Simulation summary

GGA-PBEsol gives CsCl-type SbIn (space group Pm-3m) a mass per unit volume of 7.564 g/cm^3, an average nearest-neighbor distance of 3.231 Å, a lattice parameter along the a axis of 3.731 Å and an average Sb-site bond length (8 nearest neighbors) of 3.231 Å. Experimentally, SbIn (cubic, F-43m) has a density of 5.78 g/cm³.
r2SCAN meta-GGA gives YOI (space group P4/nmm) (on the lattice of BiOI) a hole eff. mass (directional harmonic avg.) of 0.717 m_0.
PBE+SOC predicts that ZrHfCSi (space group P4/mmm) has a DOS near E_F (about ±0.2 eV) of 0.182 states/eV per atom and an average Fermi velocity of 4.076 10⁵ m/s.
r2SCAN meta-GGA gives AlAuMnLi (space group F-43m) a maximum on-site magnetic moment of 4.06 μ_B, a saturation magnetization of 0.82 T, an abs(P(E_F)) of 38 % and a magnetic energy difference ΔE = E_other − E_FM (lowest-energy other order) of 67 meV per magnetic atom.
r²SCAN+rVV10 gives Nb3Na2KO9 (space group P3c1) a mass per unit volume of 4.57 g/cm^3, an energy relative to competing phases of 15 meV/atom and a cohesive energy of the solid of 6.06 eV per atom.
r²SCAN+rVV10 predicts that hexagonal Bi2Ge2Te5 (space group P-3m1) has a formation energy of -0.15 eV per atom. In the lab, it shows a formation enthalpy of -210 kJ/mol, or -0.2418 eV/atom (powder, 298 K, EMF of concentration cells).
GGA-PBEsol gives MoWC (space group I-4m2) a lowest zone-center optical phonon frequency (negative if imaginary) of 132.5 cm-1, a ρ_ph(300 K) in the ab plane of 20.16 μΩ cm, an e-ph resistivity at 300 K (I ∥ c) of 25.18 μΩ cm, an electron-phonon coupling strength λ of 0.458 and an average distance an electron travels between collisions at 300 K of 5.877 nm.
GGA-PBE predicts that CaLi (space group P4/mmm) (remark: doubtful: the cell and its end members may not have kept one structure) has a mixing energy relative to Ca and Li in the Fm-3m structure of 11.61 meV/atom.
HSE06 hybrid DFT gives TlAuAs (space group Cmce) a calculated band gap E_g of 0.00 eV.
HSE06 hybrid DFT predicts that Rb8As2Te9 (space group P-1) has a calculated band gap E_g of 1.00 eV.
r²SCAN+rVV10 predicts that ReCl4 (space group Fdd2) has an atomic volume of 22.7 A^3/atom.
PET-OMat-S (machine-learned potential) predicts that Al4AsP3 (space group P-43m) has a formation energy of -0.59 eV per atom.